Simulation summary

| compound | symmetry | case | functional | result | lab value |
|---|---|---|---|---|---|
| rock-salt LiCl | Fm-3m | at 2.5 GPa | DFT-PBEsol | VRH Poisson's ratio 0.236; aggregate compressional wave velocity VP 6.064 km/s; transverse elastic wave velocity in the polycrystal 3.563 km/s; Debye temperature from elastic wave velocities 474.4 K | LiCl (Fm-3m) at ambient pressure: transverse speed of sound = 3.06 km/s (at 298 K), Debye temperature = 422 K; LiCl (rock salt, Fm-3m) at ambient pressure: Poisson's ratio = 0.248 (295 K, Hill average of measured single-crystal constants, ultrasonic pulse), longitudinal speed of sound = 5.256 km/s (295 K, Hill average of measured single-crystal constants, ultrasonic pulse) |
| CsCl-type CsBr | Pm-3m | - | DFT-PBEsol | VRH Poisson's ratio 0.250; aggregate compressional wave velocity VP 2.487 km/s; transverse elastic wave velocity in the polycrystal 1.435 km/s; Debye temperature from elastic wave velocities 140.7 K | Poisson's ratio = 0.263 (CsCl type, single crystal, 286 K, Hill average of single-crystal constants, ultrasonic pulse), longitudinal speed of sound = 2.491 km/s (CsCl type, single crystal, 286 K, Hill average of single-crystal constants, ultrasonic pulse), transverse speed of sound = 1.413 km/s (CsCl type, single crystal, 286 K, Hill average of single-crystal constants, ultrasonic pulse), Debye temperature = 148 K |
| zinc-blende InP | - | -3% [001] uniaxial strain | DFT-PBEsol | VRH Poisson's ratio 0.300; aggregate compressional wave velocity VP 4.824 km/s; transverse elastic wave velocity in the polycrystal 2.577 km/s; Debye temperature from elastic wave velocities 292.6 K | unstrained InP (F-43m): Poisson's ratio = 0.36, longitudinal speed of sound = 5.13 km/s, Debye temperature = 420 K; unstrained InP (zincblende, F-43m): transverse speed of sound = 3.1 km/s (300 K) |
| perovskite BaSnO₃ | - | at a pressure of 5 GPa | DFT-PBEsol | VRH Poisson's ratio 0.250; aggregate compressional wave velocity VP 6.550 km/s; transverse elastic wave velocity in the polycrystal 3.783 km/s; Debye temperature from elastic wave velocities 523.2 K | BaSnO3 (Pm-3m) at ambient pressure: Poisson's ratio = 0.22 (ceramic, 298 K, 95% dense, derived from measured E and G), longitudinal speed of sound = 6373 m/s (ceramic, 95% dense, ultrasonic pulse-echo), transverse speed of sound = 3814 m/s, or 3.814 km/s (ceramic, 95% dense, ultrasonic pulse-echo); BaSnO3 (cubic, Pm-3m): Debye temperature = 497 K (single crystal, calorimetric, undoped, flux-grown, specific heat) |
| rock-salt PbSe | Fm-3m, No. 225 | - | DFT-PBEsol | VRH Poisson's ratio 0.263; aggregate compressional wave velocity VP 3.357 km/s; transverse elastic wave velocity in the polycrystal 1.905 km/s; Debye temperature from elastic wave velocities 206.8 K | Poisson's ratio = 0.28, longitudinal speed of sound = 3220 m/s (NaCl type), transverse speed of sound = 1760 m/s (NaCl type), Debye temperature = 138 K (200 K, calorimetric) |
| CsI | Fm-3m, No. 225 | - | DFT-PBEsol | VRH Poisson's ratio 0.307; aggregate compressional wave velocity VP 2.031 km/s; transverse elastic wave velocity in the polycrystal 1.071 km/s; Debye temperature from elastic wave velocities 93.24 K | CsI (CsCl structure, Pm-3m): longitudinal speed of sound = 2.212 km/s (polycrystal, derived from elastic constants and density, VRH average), transverse speed of sound = 1.267 km/s (polycrystal, derived from elastic constants and density, VRH average); CsI (CsCl type, Pm-3m): Poisson's ratio = 0.256 (300 K, Hill average of measured single-crystal constants, ultrasonic pulse); CsI (Pm-3m): Debye temperature = 115 K (from elastic constants) |
| rock-salt LiH | - | - | DFT (LDA) | VRH Poisson's ratio 0.070; aggregate compressional wave velocity VP 10.96 km/s; transverse elastic wave velocity in the polycrystal 7.454 km/s; Debye temperature from elastic wave velocities 1238 K | Poisson's ratio = 0.086 (polycrystal, 298 K, 7Li isotope, ultrasound), longitudinal speed of sound = 10.05 km/s (polycrystal, 298 K, 7Li isotope, ultrasound), transverse speed of sound = 6.83 km/s (polycrystal, 298 K, 7Li isotope, Voigt average of single-crystal constants, ultrasound), Debye temperature = 1190 K (calorimetric, 7Li isotope, low-temperature value) |
| cubic BaTiO₃ | Pm-3m, No. 221 | - | DFT-PBEsol | VRH Poisson's ratio 0.232; aggregate compressional wave velocity VP 7.393 km/s; transverse elastic wave velocity in the polycrystal 4.366 km/s; Debye temperature from elastic wave velocities 618.3 K | BaTiO3 (P4mm): Poisson's ratio = 0.325 (298 K), longitudinal speed of sound = 5.65 km/s (density 5.5 g/cm3), transverse speed of sound = 3160 m/s (298 K, poled ceramic, constant D) |
| NaCl-type SrO | - | - | DFT-PBEsol | VRH Poisson's ratio 0.237; aggregate compressional wave velocity VP 5.845 km/s; transverse elastic wave velocity in the polycrystal 3.432 km/s; Debye temperature from elastic wave velocities 441.3 K | Poisson's ratio = 0.212 (rock salt, single crystal, 300 K, Hill average from single-crystal constants, ultrasonic pulse), longitudinal speed of sound = 5.674 km/s (300 K, Hill average of single-crystal elastic constants), transverse speed of sound = 3.435 km/s (rock salt, single crystal, 298 K, Hill average from single-crystal constants, ultrasonic pulse), Debye temperature = 438.5 K (rock salt, 296 K, from elastic constants, Hill average of single-crystal elastic constants, ultrasonic pulse) |
| Ti4CN3 | Pm-3m | - | DFT-PBEsol | VRH Poisson's ratio 0.207; aggregate compressional wave velocity VP 10.37 km/s; transverse elastic wave velocity in the polycrystal 6.303 km/s; Debye temperature from elastic wave velocities 981.4 K | - |
| rock-salt CaS | Fm-3m, No. 225 | - | DFT-PBEsol | VRH Poisson's ratio 0.222; aggregate compressional wave velocity VP 6.632 km/s; transverse elastic wave velocity in the polycrystal 3.963 km/s; Debye temperature from elastic wave velocities 463.7 K | - |
| inverse perovskite K₃AuO | - | - | DFT-PBEsol | VRH Poisson's ratio 0.252; aggregate compressional wave velocity VP 3.134 km/s; transverse elastic wave velocity in the polycrystal 1.805 km/s; Debye temperature from elastic wave velocities 196.1 K | - |
| LiZnN | F-43m | - | DFT-PBEsol | VRH Poisson's ratio 0.204; aggregate compressional wave velocity VP 7.079 km/s; transverse elastic wave velocity in the polycrystal 4.315 km/s; Debye temperature from elastic wave velocities 668.5 K | - |
| TiAu₂Al | Fm-3m, No. 225 | - | DFT-PBEsol | VRH Poisson's ratio 0.410 | - |
| cubic SrTiO3 | Pm-3m | - | DFT-r2SCAN | VRH Poisson's ratio 0.234; aggregate compressional wave velocity VP 8.307 km/s; transverse elastic wave velocity in the polycrystal 4.893 km/s; Debye temperature from elastic wave velocities 706.6 K | Poisson's ratio = 0.237, longitudinal speed of sound = 8.029 km/s (perovskite, cubic, 298 K, Hill average of single-crystal constants, ultrasonic pulse), transverse speed of sound = 4.778 km/s (perovskite, 298 K, Hill average of single-crystal elastic constants, ultrasonic pulse), Debye temperature = 490 K |
| half-Heusler LiMgN | - | - | DFT-PBEsol | VRH Poisson's ratio 0.176; aggregate compressional wave velocity VP 9.371 km/s; transverse elastic wave velocity in the polycrystal 5.877 km/s; Debye temperature from elastic wave velocities 888.4 K | - |
| PbTe | Fm-3m, No. 225 | at the lattice parameters of BaTe | DFT-PBEsol | VRH Poisson's ratio 0.078; aggregate compressional wave velocity VP 2.252 km/s; transverse elastic wave velocity in the polycrystal 1.523 km/s; Debye temperature from elastic wave velocities 142.5 K | unstrained PbTe (NaCl type, Fm-3m): transverse speed of sound = 1600 m/s, Debye temperature = 127 K (298 K, diffraction, X-ray Debye-Waller factors); unstrained PbTe (rock salt, Fm-3m): Poisson's ratio = 0.28 (ultrasonic sound velocity); unstrained PbTe (rock-salt, Fm-3m): longitudinal speed of sound = 2910 m/s (ultrasonic) |
| half-Heusler MgNiSb | - | - | DFT-PBEsol | VRH Poisson's ratio 0.290; aggregate compressional wave velocity VP 4.958 km/s; transverse elastic wave velocity in the polycrystal 2.697 km/s; Debye temperature from elastic wave velocities 341.1 K | - |
| L21 ZrAu₂In | - | - | DFT-PBEsol | VRH Poisson's ratio 0.397 | - |
| K2S | Fm-3m | - | DFT-PBEsol | VRH Poisson's ratio 0.285; aggregate compressional wave velocity VP 4.248 km/s; transverse elastic wave velocity in the polycrystal 2.328 km/s; Debye temperature from elastic wave velocities 240.9 K | - |
| YPdBi | F-43m, No. 216 | at the lattice parameters of YNiBi | revPBE | VRH Poisson's ratio 0.323; aggregate compressional wave velocity VP 4.371 km/s; transverse elastic wave velocity in the polycrystal 2.234 km/s; Debye temperature from elastic wave velocities 261.4 K | - |
| zinc-blende CdS | - | - | DFT-PBEsol | VRH Poisson's ratio 0.372; aggregate compressional wave velocity VP 4.195 km/s; transverse elastic wave velocity in the polycrystal 1.896 km/s; Debye temperature from elastic wave velocities 218.3 K | CdS (P63mc): longitudinal speed of sound = 4.25 km/s (single crystal, low temperature, resonant Brillouin scattering), transverse speed of sound = 1.79 km/s; CdS (hexagonal, P63mc): Poisson's ratio = 0.38 (polycrystal, 293 K), Debye temperature = 215 K |
| Na2O | Fm-3m | at 7.5 GPa | DFT-PBEsol | VRH Poisson's ratio 0.287; aggregate compressional wave velocity VP 6.951 km/s; transverse elastic wave velocity in the polycrystal 3.796 km/s; Debye temperature from elastic wave velocities 542.9 K | - |
| ordered In₀.₅Al₀.₅P | P-4m2, No. 115 | (100)-plane biaxial strain: +0.8% | DFT-PBEsol | VRH Poisson's ratio 0.278; aggregate compressional wave velocity VP 5.799 km/s; transverse elastic wave velocity in the polycrystal 3.216 km/s; Debye temperature from elastic wave velocities 375.1 K | - |